1. beta-W, substitutional lead impurity (12-fold site), site fraction 1/32: DFT-PBEsol density of states within about 0.4 eV of the Fermi energy 0.565 states/eV per atom
2. FrCoTiOF5 in Imma: r2SCAN+U Néel point 10 K, T_MF 40 K, paramagnetic Curie–Weiss temperature -39 K, bandwidth of spin-wave excitations 6.8 meV, highest magnon speed 3.9 km s⁻¹, minimum spin-wave velocity 0.64 km s⁻¹
3. Tl3Bi(PO4)2 in P-3m1: r2SCAN shifted to the HSE06 gap threshold energy for direct absorption of 1 per micrometer 4.68 eV, computed onset energy in excess of the band gap E_g 0.04 eV, threshold energy for direct absorption of 10 per micrometer 4.79 eV, direct optical absorption coefficient α at λ = 589 nm 0.00 per μm, ideal solar cell efficiency for a 0.5 μm thick absorber with direct absorption only 0.0 %
4. VIr3(100) (Pm-3m) on Ca2ZnN2(001) (I4/mmm): r2SCAN+rVV10 with HSE06 band edges (remark: this method failed a lab check: a barrier's change between two metals on one substrate) E_c − E_F at the interface 0.323 eV, E_F − E_v at the interface 1.28 eV
5. SrThBr6 in Pmma: r2SCAN+rVV10 (remark: without LO-TO splitting) ω_max(Γ) 179 1/cm
6. RuCo6Ag3 in P3m1, ε_[1-100] = +1.2%, uniaxial: PBEsol+DMFT largest local d moment surviving at long times in the paramagnet 1.034 μB, largest instantaneous d-shell magnetic moment 1.698 μB, quasiparticle mass enhancement factor m*/m_b 2.449
7. a-Fe78B12Nb10: DFT-r2SCAN (remark: a learned potential made the glass) c_v (harmonic, 100 K) 0.228 J g⁻¹ K⁻¹, c_v (harmonic, 150 K) 0.314 J g⁻¹ K⁻¹, c_v (harmonic, 200 K) 0.362 J g⁻¹ K⁻¹, c_v (harmonic, 250 K) 0.391 J g⁻¹ K⁻¹, c_v (harmonic, 300 K) 0.409 J g⁻¹ K⁻¹, c_v (harmonic, 400 K) 0.429 J g⁻¹ K⁻¹
8. melt-quenched amorphous Se40Sb39Ge21: r2SCAN+rVV10 (remark: a learned potential made the glass) mass density 5.34 g/cm³
9. Ti2MnPt2CuGa2 in P-4m2: DFT-r2SCAN main component V_zz of the EFG tensor at Ti -0.93 ×10²¹ V/m², EFG asymmetry parameter η at the Ti site 0.54, Ti quadrupolar coupling constant C_Q (absolute value) 5.52 MHz, highest nuclear quadrupole resonance frequency of titanium 1.15 MHz, main component V_zz of the EFG tensor at Mn -0.29 ×10²¹ V/m², EFG asymmetry parameter η at the Mn site 0.00
10. CaCu2O4 in I41/a: r2SCAN + spin-orbit coupling (remark: The undoped crystal's own electrons and holes change the coefficient by 10 μV/K or more up to 10¹⁸ per cm³ at 600 K and up to 10¹⁹ at 900 K, and the second set's often at heavier doping and lower temperature too. Those values, of which some even have their sign reversed, hang on the gap, and on giving electrons and holes the same relaxation time. r2SCAN usually makes a gap too narrow; The holes are so heavy that they may hop rather than move in bands, which the calculation assumes) undoped conductivity σ divided by scattering time τ at 600 K 0.0013 ×10¹⁸ per Ω m s, undoped conductivity σ divided by scattering time τ at 900 K 0.044 ×10¹⁸ per Ω m s
11. KNaCuCl3 in Cmcm: DFT-r2SCAN distance between the nearest copper and chlorine atoms 2.30 Å, distance between the nearest sodium and chlorine atoms 2.75 Å, distance between the nearest potassium and chlorine atoms 3.18 Å
12. HgCdZn6Se8 in P-42m: LMBJ electron effective mass m* 0.18 m_e
13. LiMnPaS4 in Imma: DFT-r2SCAN mean combined spin moment of each Mn atom and the polarization it induces 5 μB
14. BaGa in R-3m: r2SCAN+rVV10 Ga quadrupolar coupling constant C_Q (absolute value) 2.98 MHz, highest nuclear quadrupole resonance frequency of gallium 1.49 MHz
15. BaLaMgRuO6 in R3, (10-14) surface: DFT-r2SCAN (remark: may be polar) surface formation energy 1.34 J/m2
16. Zr6FeSi2 in P31m, neutral iron-on-silicon antisite, supercell of 27 atoms: DFT-r2SCAN density of states within about 0.4 eV of the Fermi energy 0.985 states/eV per atom
17. HfCoIr in Imma: DFT-r2SCAN G-modulus 99.2 GPa, Young's modulus 259 GPa, Poisson ratio 0.31, ρ 15.6 g/cm³, bulk modulus −V(∂P/∂V) 222 GPa, A_U 0.36
18. CuCo2Te4 in Fd-3m: DFT-r2SCAN heat of formation -0.17 eV per atom
19. CrNbO4 in I-4m2: r2SCAN+U energy above hull (E_hull) 66 meV per atom, ρ 4.82 g/cm³
20. NiRh2 in I4/mmm, lattice parameters set to IrRh2 values: DFT-HSE06 density of states within about 0.2 eV of the Fermi energy 0.518 states/eV per atom, spin polarization near E_F -47.27 %, max. atomic spin moment m_s 1.242 μB
21. InTe in C2/m: r2SCAN+rVV10 main component V_zz of the EFG tensor at In -12.5 ×10²¹ V/m², EFG asymmetry parameter η at the In site 0.29, In quadrupolar coupling constant C_Q (absolute value) 233 MHz, highest nuclear quadrupole resonance frequency of indium 38.5 MHz, main component V_zz of the EFG tensor at Te -12.8 ×10²¹ V/m², EFG asymmetry parameter η at the Te site 0.54
22. RbCu2BrCl2 in P21/m: r2SCAN+rVV10 energy above hull (E_hull) 19 meV per atom, cohesion energy 3.29 eV per atom, ρ 4.18 g/cm³
23. CaZnO2 in P3121: HISS lowest optical phonon frequency at Γ (imaginary shown as negative) 34.75 1/cm
24. BaCa2In6O12 in P-6: DFT-r2SCAN energy offset between the first and second valence bands 0.01 eV
25. orthorhombic SrH2: DFT-HSE06 unit-cell edge length a 6.347 Å, b-axis length 3.843 Å, cell length c 7.296 Å [lab value: a = 6.361, b = 3.857, c = 7.303 Å (293 K, diffraction, on the paper's own axes)]
26. CrV3Se8 in R-3m: r2SCAN + spin-orbit coupling magnetocrystalline anisotropy K 0.73 MJ/m³, magnetic anisotropy energy (MAE) 0.29 meV per magnetic atom
27. Ta2C(0001) (P-3m1) on CaMoO4(101) (I41/a): r2SCAN+rVV10 with HSE06 band edges (remark: this method failed a lab check: a barrier's change between two metals on one substrate) E_c − E_F at the interface 0.417 eV, E_F − E_v at the interface 4.40 eV
28. CaEuP2O7 in P-1: DFT-r2SCAN energy above hull (E_hull) 9 meV per atom, cohesion energy 5.79 eV per atom, ρ 4.19 g/cm³
29. Ba2Zn7In in P-4m2: DFT-r2SCAN Re ε_r at 633 nm wavelength -11, ε_2 at 633 nm 20
30. Ge6Sb3As in Pm: HSE06+D3 net spin moment 0.00 μ_B/atom
31. NaAlP2Se6, arsenic substitutional on phosphorus in a sheet, doped with 12.5% arsenic: HISS ionisation energy 7.15 eV
32. TaW3Rh2 in Cmmm: DFT-r2SCAN cell volume per atom 15.4 Å³ per atom